When Cd substituting for Pd in La2PdAgSb4 (P-4m2) (1 in 4) is calculated with DFT (r2SCAN), the a is 4.425 Å, the lattice parameter c is 10.82 Å, the average distance from the dopant site to its 4 nearest neighbors is 2.906 Å and the relative variation of the volume per atom is 1.014 %. When Fe15GaGe4 (P4/mmm) is calculated with DFT (r2SCAN), the a is 3.658 Å and the lattice parameter c is 18.29 Å. We ran hybrid DFT (HSE06) on FrK2H3 (P-3m1) and found that its a is 4.201 Å, its lattice parameter c is 10.40 Å, its density ρ is 3.179 g cm⁻³, its average nearest-neighbour interatomic distance is 2.941 Å and its smallest interatomic separation is 2.895 Å. When δ-CsPbI3 (Pnma) is calculated with BLYP, the a is 11.581 Å, the unit-cell parameter b is 5.020 Å and the lattice parameter c is 18.555 Å. Experimentally, it has a = 10.434, b = 4.79, c = 17.761 Å (293 K, diffraction, on the paper's own axes). We ran DFT (r2SCAN) on CsCo2P2 (I4/mmm) (-1.6% uniaxial strain along [001]) and found that its a is 3.679 Å, its lattice parameter c is 14.36 Å, its density ρ is 5.342 g cm⁻³, its average nearest-neighbour interatomic distance is 2.455 Å, its shortest P–neighbor distance in the first coordination shell is 2.181 Å and its longest P–neighbour distance in the first coordination sphere is 2.181 Å. When HoN (Fm-3m) is calculated with rVV10, the a is 4.910 Å. Experiment gives it a = 4.87 Å. We ran DFT (r2SCAN) on Al3PAs2 (I-4m2) and found that its a is 3.966 Å and its lattice parameter c is 16.82 Å. When Hf2Ni9Al (P4/mmm) is calculated with DFT (PBEsol), the a is 3.643 Å and the lattice parameter c is 10.78 Å. We ran DFT (r2SCAN) on Mg2Ge (Pnma) (-1.6% biaxial strain in the (001) plane) and found that its a is 6.932 Å, its unit-cell parameter b is 4.138 Å, its lattice parameter c is 8.088 Å, its density ρ is 3.471 g cm⁻³, its average nearest-neighbour interatomic distance is 2.701 Å and its shortest Ge–neighbor distance in the first coordination shell is 2.643 Å. As measured, unstrained Mg2Ge (cubic, Fm-3m) has a density of 3.09 g/cm³. We ran DFT (r2SCAN) on Pd6CuZn2 (Fmmm) and found that its a is 4.047 Å, its unit-cell parameter b is 10.34 Å, its lattice parameter c is 12.13 Å, its density ρ is 10.90 g cm⁻³, its average nearest-neighbour interatomic distance is 2.576 Å and its smallest interatomic separation is 2.563 Å. When CaCu2O3 (Pmmn) (-3% uniaxial strain along [100]) is calculated with DFT (r2SCAN), the a is 3.952 Å, the density ρ is 4.941 g cm⁻³, the average nearest-neighbour interatomic distance is 1.943 Å, the shortest Cu–neighbor distance in the first coordination shell is 1.870 Å, the longest Cu–neighbour distance in the first coordination sphere is 1.978 Å and the average Poisson strain is 1.023 %. Measurements on CaCu2O3 (orthorhombic buckled two-leg ladder, Pmmn) find a = 9.949 Å (10 K, Pmmn setting, neutron powder diffraction, on the paper's own axes). We ran DFT (r2SCAN) on the point defect Ag(Hg) (site 2 of 4) in BeHg2Te3 (P3m1) (6.25% Ag) and found that its a is 4.395 Å, its lattice parameter c is 22.10 Å, its average distance from the dopant site to its 4 nearest neighbors is 2.739 Å and its relative variation of the volume per atom is -0.955 %. We ran DFT (r2SCAN) on MoPAs (Cmc21) (-0.75% biaxial strain in the (001) plane) and found that its a is 3.179 Å, its unit-cell parameter b is 11.43 Å, its lattice parameter c is 5.181 Å, its density ρ is 7.125 g cm⁻³, its average nearest-neighbour interatomic distance is 2.348 Å and its shortest P–neighbor distance in the first coordination shell is 2.288 Å. When MgZnO2 (P-4m2) (+1% biaxial strain in the (001) plane) is calculated with DFT (r2SCAN), the a is 3.262 Å, the lattice parameter c is 8.927 Å, the density ρ is 4.253 g cm⁻³, the average nearest-neighbour interatomic distance is 1.972 Å, the shortest O–neighbor distance in the first coordination shell is 1.964 Å and the longest O–neighbour distance in the first coordination sphere is 1.984 Å. We ran DFT (r2SCAN) on the point defect Ge(In) (site 2 of 3) in In3GaAl2As6 (Cm) (1 in 9) and found that its a is 13.80 Å, its unit-cell parameter b is 4.149 Å, its lattice parameter c is 11.78 Å, its average distance from the dopant site to its 4 nearest neighbors is 2.540 Å and its relative variation of the volume per atom is -0.324 %. We ran DFT (r2SCAN) on CaMg2NSb (P4/mmm) and found that its a is 4.389 Å, its lattice parameter c is 4.828 Å, its density ρ is 4.008 g cm⁻³ and its average nearest-neighbour interatomic distance is 2.420 Å. When the point defect Tl(In) in ScInF4 (C2/c) (1 in 6) is calculated with DFT (r2SCAN), the a is 13.46 Å, the unit-cell parameter b is 5.246 Å, the lattice parameter c is 5.727 Å, the average distance from the dopant site to its 4 nearest neighbors is 2.760 Å and the relative variation of the volume per atom is 0.266 %. We ran DFT (r2SCAN) on the point defect Cl(Te) (site 3 of 8) in Cd7ZnTe8 (P3m1) (1 in 24) and found that its a is 4.596 Å, its lattice parameter c is 30.12 Å, its average distance from the dopant site to its 4 nearest neighbors is 2.830 Å and its relative variation of the volume per atom is 0.022 %. We ran DFT (PBEsol) on Co5Pd3 (I4/mmm) and found that its a is 5.177 Å and its lattice parameter c is 7.270 Å. We ran DFT (r2SCAN) on beta-UCdO4 (+1.6% uniaxial strain along [001]) and found that its a is 6.841 Å, its unit-cell parameter b is 6.995 Å, its lattice parameter c is 3.583 Å, its density ρ is 8.028 g cm⁻³, its average nearest-neighbour interatomic distance is 2.070 Å and its shortest U–neighbor distance in the first coordination shell is 1.935 Å. In experiments on UCdO4 (Cmmm), a = 6.849 Å (X-ray powder diffraction, on the paper's own axes). When Rb3ReH6 (Fm-3m) is calculated with DFT (r2SCAN), the a is 8.877 Å, the density ρ is 4.261 g cm⁻³ and the average nearest-neighbour interatomic distance is 2.143 Å. We ran AM05 on hexagonal La2O2S and found that its a is 4.022 Å and its lattice parameter c is 6.884 Å. Measurements on it find a = 4.052 Å (powder XRD). We ran DFT (r2SCAN) on Sc3Zn2Ga (P-3m1) and found that its a is 4.711 Å, its lattice parameter c is 5.777 Å, its density ρ is 5.015 g cm⁻³, its average nearest-neighbour interatomic distance is 2.837 Å, its shortest Zn–neighbor distance in the first coordination shell is 2.820 Å and its longest Zn–neighbour distance in the first coordination sphere is 3.379 Å. We ran DFT (r2SCAN) on TiC (P63/mmc) and found that its a is 3.043 Å, its lattice parameter c is 5.366 Å, its density ρ is 4.620 g cm⁻³, its average nearest-neighbour interatomic distance is 2.211 Å, its shortest C–neighbor distance in the first coordination shell is 2.211 Å and its longest C–neighbour distance in the first coordination sphere is 2.211 Å. When TiC (P63/mmc) is measured, a = 3.06 Å (hexagonal martensite, deformation-induced martensite). When TiC (cubic, Fm-3m) is measured, the density is 4.93 g/cm³ (293 K).